Computed values

Mg2Pt3Al2 (space group R-3m); r2SCAN meta-GGA; bulk modulus: 132 GPa
Sc2MgZrN (space group P4/mmm); r2SCAN meta-GGA; permittivity at 633 nm (ε1): 2.1; permittivity at 633 nm (ε2): 15
Au1 H1 Rb2 (space group Cmcm); r2SCAN+rVV10; electron mass (along a): 0.29 m_e; electron mass (along c): 0.53 m_e; electron mass (along b): 14 m_e
Cd1 Cs1 Na1 S4 Sn1 (space group I-4); r2SCAN meta-GGA; lowest optical phonon at the zone centre (negative if imaginary): 53.16 cm⁻¹
Cu4 Pd5 Pt2 (space group C2/m); r2SCAN meta-GGA; states at the Fermi level: 0.93 per eV per atom
Ga2 Hf1 Pt1 (space group Cmcm); r2SCAN meta-GGA; plasma frequency: 4.11 eV; rms Fermi velocity: 5.93 ×10⁵ m/s; resistivity times mean free path: 18.9 ×10⁻¹⁶ Ω m²; lowest plasma frequency: 3.78 eV; highest plasma frequency: 4.30 eV; resistivity times mean free path along best axis: 16.9 ×10⁻¹⁶ Ω m²
Al1 Ba1 Te4 Y1 (space group P2_1/m); HSE06 hybrid DFT; theoretical band gap: 1.40 eV
Rb4GeBr6 (space group R-3c); r2SCAN+rVV10; field gradient Vzz (Ge): -0.29 ×10²¹ V/m²; field gradient's asymmetry (Ge): 0.00; quadrupole coupling size (Ge): 1.38 MHz; highest NQR line (Ge): 0.230 MHz; field gradient Vzz (Br): 14.2 ×10²¹ V/m²; field gradient's asymmetry (Br): 0.18
Ag1 Pt2 Se3 (space group P-3m1), conduction electrons; r2SCAN+SOC (remark: The undoped crystal's own electrons and holes change the coefficient by 10 μV/K or more up to 10¹⁸ per cm³ at 300 K, up to 10¹⁹ at 600 K and up to 10²⁰ at 900 K, and the second set's often at heavier doping and lower temperature too. Those values hang on the gap, and on giving electrons and holes the same relaxation time. r2SCAN usually makes a gap too narrow. HSE06 gives these bands a gap of 0.55 eV); Seebeck coefficient at 900 K (doping 1e+18 per cm³): -195 μV/K; Seebeck coefficient at 900 K (doping 1e+19 per cm³): -198 μV/K; Seebeck coefficient at 900 K (doping 1e+20 per cm³): -207 μV/K; Seebeck coefficient at 900 K (doping 1e+21 per cm³): -98 μV/K
Ge2 Pd3 Pt3 (space group Pmmm); r2SCAN meta-GGA; states at the Fermi level per eV per atom of its element (Pd 4d): 0.34; states at the Fermi level per eV per atom of its element (Pt 5d): 0.36; states at the Fermi level per eV per atom of its element (Ge 4s): 0.011; states at the Fermi level per eV per atom of its element (Ge 4p): 0.087
Ca2 O4 Ti1 (space group I4/mmm), holes; r2SCAN+SOC; Seebeck coefficient at 900 K (doping 1e+18 per cm³): 781 μV/K; Seebeck coefficient at 900 K (doping 1e+19 per cm³): 583 μV/K; Seebeck coefficient at 900 K (doping 1e+20 per cm³): 386 μV/K; Seebeck coefficient at 900 K (doping 1e+21 per cm³): 198 μV/K
antiperovskite Sr3PN (space group Pm-3m); r2SCAN and r2SCAN+rVV10; highest polar longitudinal frequency: 408 cm-1
In2 La1 Ni4 Y1 (space group Pmm2); r2SCAN meta-GGA (remark: metallic, and in good metals electrons carry most of the heat); bulk over shear modulus: 2.31; longitudinal sound speed: 4.27 km/s; transverse sound speed: 2.24 km/s; mean sound speed: 2.50 km/s; Debye temperature: 282 K; minimum lattice thermal conductivity: 0.70 W/(m K)
a-Se52As42Sb6; r2SCAN+rVV10 (remark: a learned potential made the glass); density: 4.55 g/cm³
Nb1 Ni2 (space group Fd-3m), +0.8% biaxial strain parallel to (001); PET-OMat-S (machine-learned potential); energy relative to the unstrained cell: 1.543 meV/atom; mean in-plane stress, positive in tension: 2.328 GPa
FeBi2SnO6 (space group P21/c); r2SCAN+rVV10 (remark: doubtful: it includes the strain energy of another functional's geometry); formation energy: -1.50 eV per atom
Ag1 As2 Ga3 Se2 (space group P-4m2), Nd replacing Ag, in the growth limit that most favours this defect; r2SCAN with HSE06 band edges (remark: further charges may be stable); formation energy with Fermi level in mid gap: 1.70 eV
Pt1 Sn1 Sr1 (space group C2/m); r2SCAN meta-GGA; resistivity times mean free path along worst axis: 46.2 ×10⁻¹⁶ Ω m²
Mg2 O8 Sn3 (space group C2/m); r2SCAN meta-GGA; nearest neighbours (Mg–O): 1.98 Å; nearest neighbours (Sn–O): 2.02 Å
As1 Ca2 Ge3 Ni4 (space group P4mm); r2SCAN meta-GGA; interband ε2 (0.5 eV): 45; interband ε2 (0.75 eV): 26; interband ε2 (1 eV): 15; interband ε2 (1.25 eV): 12; interband ε2 (1.5 eV): 10; interband ε2 (2 eV): 8.6
Ba1 Co1 N3 (space group C2/m), 300 K; r2SCAN meta-GGA; lattice thermal conductivity within one 100 nm grain (c): 1.2 W/(m K)
F2 Ge1 O1 (space group Pnna), conduction electrons; r2SCAN+SOC; Seebeck coefficient at 600 K (doping 1e+18 per cm³): -524 μV/K; Seebeck coefficient at 600 K (doping 1e+19 per cm³): -328 μV/K; Seebeck coefficient at 600 K (doping 1e+20 per cm³): -148 μV/K
Ag2GeS3 (space group Cmc21), on the r2SCAN structure; CAM-B3LYP; theoretical least direct gap: 4.41 eV [experiment: smallest direct gap 2.13 eV (powder, UV-vis diffuse reflectance)]
Co1 Fe1 Ti6 (space group I4/mmm); r2SCAN meta-GGA; resistivity times mean free path along worst axis: 17.5 ×10⁻¹⁶ Ω m²; spin polarisation of current: -12 %
YbAtF (space group P4/nmm); r2SCAN+SOC; r2SCAN gap with the coupling: 0.08 eV
Al1 As5 Ga1 In3 (space group R3m); r2SCAN meta-GGA; lowest optical phonon at the zone centre (negative if imaginary): 35.33 cm⁻¹; mean lattice thermal conductivity at 300 K: 15.52 W/(m K); lattice thermal conductivity across the c axis at 300 K: 17.71 W/(m K); mean lattice thermal conductivity at 300 K with a single isotope of each element: 15.58 W/(m K)
In2AlAs3 (space group I-4m2), In on Al's site, in the growth that favours it most; r2SCAN+rVV10 with HSE06 band edges; formation energy with Fermi level in mid gap: -0.03 eV
In3AlP4 (space group I-42m), carriers: holes; a model fitted to full electron-phonon transport (PBEsol, on bands fitted to HSE06's, with spin-orbit coupling); best power factor with holes, as a mean over directions, by a model fitted to full matrix elements: 20 μW/(cm K²)
Nb1 O5 Sb1 (space group P4/n); DFT-LDA; theoretical band gap: 2.03 eV
Al5 Ni2 Ti1 (space group P2/m); rMS-RPBEl; formation energy: -0.26 eV per atom
Al1 In1 O4 Zn1 (space group Cmcm), 300 K; r2SCAN meta-GGA; lattice thermal conductivity: 17 W/(m K); isotopically pure lattice thermal conductivity: 17 W/(m K); lattice thermal conductivity in 100 nm grains: 8.7 W/(m K); lattice thermal diffusivity: 6.4 mm²/s; isochoric heat capacity: 2.67 MJ/(m³ K); heat capacity weighted anharmonic linewidth percent of frequency: 1.5
hafnon (hafnium silicate), F replacing O; r2SCAN with HSE06 band edges; transition level above valence band (+1/-1): 5.39 eV; transition level below conduction band (+1/-1): 1.85 eV